Calculated properties

r2SCAN predicts that tetragonal ordered Zr0.8Ti0.2Rh (space group P4/mmm, No. 123) has an Im ε_inter at ħω = 3 eV of 15 and an Im ε_inter at ħω = 5 eV of 12.
AM05 gives Sc4TiVPd6 (space group C2/m) a magnetic moment per atom of 0.26 μ_B/atom.
GFN1-xTB (tight binding) gives monoclinic Ag2CaCl4 (space group C2/m, No. 12) (remark: doubtful: it relaxed to a cell whose proportions differ from the given one's by over 8%) an effective mass of electrons of 3.46 m0.
HSE06 gives monoclinic CaNi2O4 (space group C2/c, No. 15) a magnitude of the largest Ni magnetic moment within atomic spheres of 0.92 μ_B and a magnitude of the largest O magnetic moment within atomic spheres of 0.11 μ_B.
r2SCAN+rVV10 shifted to the HSE06 gap gives Hg2OI (space group C2/c) a n_∞ of 2.61, an optical dielectric constant of 6.82, a refractive index n (λ = 589 nm) of 3.03, a birefringence Δn at long wavelengths of 0.466, a Δn(589 nm) of 0.659 and an optical absorption edge at 1 μm⁻¹ (direct transitions only) of 1.99 eV.
r2SCAN predicts that hexagonal Na2TaNbSe4 (space group P-6m2, No. 187) has a tantalum 5d occupation number per atom of 4.1, a band center ε_5d − E_VBM of occupied Ta states of -3.03 eV, a niobium 4d occupation number per atom of 4.2, a band center ε_4d − E_VBM of occupied Nb states of -3.04 eV, a selenium 4p occupation number per atom of 4.6 and a band center ε_4p − E_VBM of occupied Se states of -4.22 eV.
r2SCAN+rVV10 gives a tetragonal KEuCu2Te4(1 0 1) slab (space group P4mm, No. 99) (top layer Te, then KEu) a work function of 3.79 eV.
PBEsol predicts that ScIr2Ga (space group Fm-3m) (+1% biaxial strain in the (110) plane) (remark: without LO-TO splitting) has an ω_max(Γ) of 288 cm-1.
r2SCAN+rVV10 gives P63/mmc La(0001) on P63/mmc VP(10-10) an ideal work of separation of 2.78 J/m2, a shortest interatomic distance across the interface of 2.85 angstrom and a junction contact potential of -1.46 eV.
HSE06+D3 predicts that N (space group P63/mmc) (at 0.5 GPa) has a theoretical E_gap of 9.02 eV. Experimentally, N2 (Pa-3) has an optical gap of 8.5 eV (film, 6 K, VUV absorption).
r2SCAN+rVV10 gives monoclinic SrMgSn2Se4 (space group P2/m, No. 10) (remark: has imaginary modes; without LO-TO splitting) an ω_max(Γ) of 191 cm-1.
r2SCAN+rVV10 predicts that Mg3Si2O5(OH)4 (space group P63cm) has a m_h* (ab plane) of 2.8 m0.
r2SCAN with HSE06 band edges gives Al on Si's site in Ba2Si3O8 (space group P21/c) (site 4e at 0.47 0.68 0.31) a number of unpaired electrons in the 0 charge state of 1 and a number of unpaired electrons in the -1 charge state of 0.00.
r2SCAN + SOC predicts that rhombohedral As2TeSe2 (space group R3m, No. 160) (remark: The undoped crystal's own electrons and holes change the coefficient by 10 μV/K or more up to 10¹⁸ per cm³ at 600 K and up to 10¹⁹ at 900 K, and the second set's often at heavier doping and lower temperature too. Those values, of which some even have their sign reversed, hang on the gap, and on giving electrons and holes the same relaxation time. r2SCAN usually makes a gap too narrow. HSE06 gives these bands a gap of 0.69 eV) has an intrinsic Seebeck coefficient at 300 K of -120 μV K⁻¹, an intrinsic Seebeck coefficient at 600 K of -91 μV K⁻¹ and an intrinsic Seebeck coefficient at 900 K of -77 μV K⁻¹.
r2SCAN+rVV10 gives a film of hexagonal HfB2(11-20) on ferroelectric orthorhombic HfO2(100) (remark: this method failed a lab check: work of separation) an ideal work of separation of 2.49 J/m2.
r2SCAN+rVV10 predicts that La4SiTe2Se (space group P2/m) has a V/N of 31.6 Å³ per atom.